Computed values

* ordered Hf<sub>0.5</sub>Zr<sub>0.5</sub>O<sub>2</sub> (I-4m2, #119): GGA-PBE average volume per atom 14.4 Å3/atom
* NaRh4As2Te (P4/mmm): r²SCAN average volume per atom 17.8 Å3/atom
* Cs<sub>7</sub>F<sub>11</sub>Fe<sub>2</sub> (Cmmm, #65): r²SCAN+U calculated density 4.71 g/cm3, decomposition energy (negative if stable) 56 meV atom⁻¹
* Fe<sub>2</sub>La<sub>3</sub>SeSi<sub>2</sub> (I4/mmm, #139): r²SCAN net magnetization 0.00 Bohr magnetons per atom
* ITl (Fm-3m, #225): r²SCAN static dielectric constant ε<sub>0</sub> 16.8; vs experimental value: ITl (orthorhombic, Cmcm): static permittivity = 21.2 (293 K, at 10 kHz)
* BN (P-6m2, #187): rev-vdW-DF2 elastic modulus C<sub>33</sub> 35.11 GPa, elastic modulus C<sub>44</sub> 5.86 GPa, Voigt-Reuss-Hill Poisson ratio ν<sub>VRH</sub> 0.221; vs experimental value: BN (F-43m): Poisson's ratio = 0.12 (single crystal, dense-aggregate value from single-crystal elastic constants)
* Li<sub>4</sub>O<sub>5</sub>Ta<sub>2</sub> (Pmma, #51): r²SCAN+rVV10 with independent particles and HSE06's gap ε<sub>∞</sub> (IPA) 5.76, spread of the absorption onset energy E<sub>onset</sub> between polarisations 0.30 eV, theoretical maximum solar cell efficiency for a film 500 nm thick 26.1 %, abs. coeff. (589 nm) 3.66 per μm
* CHfTa (R3m, #160): GGA-PBEsol average volume per atom 14.7 Å3/atom
* ZrSnSe2S (Pnma): HSE06+D3 ΔE<sub>f</sub> -1.15 eV/atom
* Br<sub>5</sub>Ca<sub>2</sub>GaSe (P3m1, #156): r²SCAN+rVV10 net magnetization 0.00 Bohr magnetons per atom
* Ga<sub>3</sub>N<sub>2</sub>P (Imm2, #44): PET-OMAD-S (machine-learned potential) ΔE<sub>f</sub> -0.39 eV/atom
* Ag<sub>2</sub>AsBaGa (I4mm, #107): LDA ΔE<sub>f</sub> -0.49 eV/atom
* ordered InTe<sub>0.5</sub>S<sub>0.5</sub> (Pmn2<sub>1</sub>, #31): r²SCAN+rVV10 ΔE<sub>f</sub> -0.51 eV/atom
* brucite (H<sub>2</sub>MgO<sub>2</sub>), strained +3.6% in shear between [11-20] and [1-100]: r²SCAN+D3(BJ) average nearest-neighbor distance 1.183 Å, distance from hydrogen to the closest atom in its first coordination shell 0.963 Å, maximum distance from H to its first-shell neighbors 0.963 Å
* CuGeSr (P-6m2, #187): r²SCAN average volume per atom 23.3 Å3/atom
* CsF<sub>6</sub>InMn (F-43m, #216): r²SCAN+U highest magnetic moment on any atom 4.31 μB, magnetization 0.00 T, energy by which FM order is favored over the best competing order -4 meV per magnetic atom
* LiTaNbS4 (P2/m), wavelength: 633, thickness: 10: r²SCAN solar-weighted absorptance of a planar surface 52 %, visible light transmittance of a film 10 nm thick 76 %, width of the photon-energy range with indefinite permittivity 1.14 eV, reflectivity difference ΔR between polarisations at λ = 633 nm 49 points
* LiAgCr2S4 (Cm): r²SCAN highest magnetic moment on any atom 2.86 μB, magnetization 0.51 T
* Nb (Im-3m), (110) surface, 9.2 Å film: PET-OMAD-S (machine-learned potential) specific surface energy 2.13 J/m^2; vs experimental value: Nb (Im-3m): mean surface energy = 2.1 J/m² (high temperature, printed temperature unit doubtful)
* Al<sub>3</sub>Ga<sub>2</sub>In<sub>3</sub>P<sub>8</sub> (Cm, #8): GGA-PBEsol computed E<sub>gap</sub> 1.30 eV
* Fe<sub>4</sub>MnO<sub>8</sub>Sr (P-31m, #162): r²SCAN+U highest magnetic moment on any atom 4.21 μB
* K<sub>3</sub>Na<sub>5</sub>O<sub>12</sub>Ti<sub>4</sub> (P1, #1): r²SCAN+rVV10 calculated density 3.08 g/cm3, decomposition energy (negative if stable) 20 meV atom⁻¹, cohesion energy 5.29 eV/atom
* Ge<sub>2</sub>LaLi<sub>7</sub> (R-3m, #166): r²SCAN+rVV10 average volume per atom 19.6 Å3/atom
* Cs<sub>2</sub>NaP<sub>7</sub> (P1, #1): HSEsol ΔE<sub>f</sub> -0.41 eV/atom
* CoRuSi<sub>2</sub>Zr (I-4m2, #119): LAK (remark: doubtful: the average over energy may be far from the value at the Fermi level itself, and can even change the other way) DOS near E<sub>F</sub> (about ±0.2 eV) 0.414 states/eV per atom
* As<sub>2</sub>Cu<sub>3</sub>KNa<sub>2</sub> (R-3m, #166), temperature: 600, bands: hse06, carriers: electrons, doping: 20: r²SCAN's bands fitted to HSE06's (with spin-orbit coupling) energy gap E<sub>g</sub> of the band structure used, at the HSE06+SOC level 1.19 eV
* SrAuF (P4/nmm): r²SCAN net magnetization 0.00 Bohr magnetons per atom
* Cl<sub>6</sub>MnV (C2, #5): r²SCAN+U calculated density 2.63 g/cm3, decomposition energy (negative if stable) 17 meV atom⁻¹
* BF<sub>5</sub>K<sub>2</sub> (P-42<sub>1</sub>m, #113): r²SCAN calculated density 2.15 g/cm3, decomposition energy (negative if stable) 212 meV atom⁻¹, cohesion energy 4.50 eV/atom
* CaYAu2 (Fm-3m): GGA-PBE net magnetization 0.00 Bohr magnetons per atom
* zinc-blende GaP (F-43m), -2.25% biaxial strain in the (001) plane, other dimensions held: GGA-PBEsol hole effective mass (harmonic mean over directions) 0.220 m_0, E<sub>strain</sub> 13.68 meV atom⁻¹, average in-plane stress (tensile positive) -4.880 GPa; vs experimental value: unstrained GaP (F-43m): hole mass = 0.5 m_e (298 K)
* LaY(11-20) (P-6m2, #187), 7.2 Å thin film: GGA-PBEsol average nearest-neighbor distance 3.466 Å, slab thickness between the outermost nuclei 5.561 Å, closest atom–atom distance 3.447 Å